Within Boltzmann equation in r2SCAN+rVV10, YOBr (space group No. 166) (temperature: 300) is found to have an average κ_L at 300 K (BTE, r2SCAN) of 10.85 W/(m·K), a 300 K lattice thermal conductivity (LTC) in the lowest-κ direction from r2SCAN Boltzmann transport calculations of 1.50 W/(m·K), a r2SCAN+rVV10 anisotropy ratio (max/min) of the lattice thermal conductivity at 300 K of 10.3, a mode-averaged phonon linewidth normalized by frequency at 300 K in r2SCAN with van der Waals corrections of 1.2 % and a proportion of κ_L due to wave-like phonon tunnelling at 300 K (Boltzmann equation, r2SCAN) of 1 %.
ordered AlP0.5As0.5 (space group No. 115) was studied in DFT (PBEsol), where its lowest zone-centre optic mode frequency (negative when imaginary) equals 113.8 cm^-1.
Re2BeSi (rhenium beryllium silicide) (space group No. 99) was studied in anisotropic Eliashberg theory in PBEsol, where its anisotropic Eliashberg T_c equals 0.0 K.
Within DFT (r2SCAN), BeW3N6 (space group R3m) is found to have a ρ_calc of 11.51 g/cm3, a formation energy with respect to competing phases of 106 meV/atom and an E_coh per atom of 6.19 eV/atom.
Within DFT (PBEsol), KCu4As2 (potassium copper arsenide) (space group No. 166) is found to have a V/N of 17.5 Å^3/atom.
Within DFT (PBEsol), cooperite (PtS) (at 10 GPa) is found to have a V/N of 17.1 Å^3/atom. As measured, PtS (P42/mmc) at ambient pressure has a volume of 18.36 Å³/atom (diffraction).
Within hybrid DFT (HSE06), w-BN (space group No. 186) is found to have a calculated smallest valence-to-conduction band separation at the same k-point of 9.90 eV. As measured, BN (hexagonal layered, P63/mmc) has a smallest direct gap of 6.36 eV (film, 300 K, photocurrent excitation spectroscopy).
ZrO2 (zirconium oxide) (space group No. 137) was studied in DFT (r2SCAN), where its calculated E_g equals 4.66 eV. When it is measured, the band gap is 5.8 eV (tetragonal).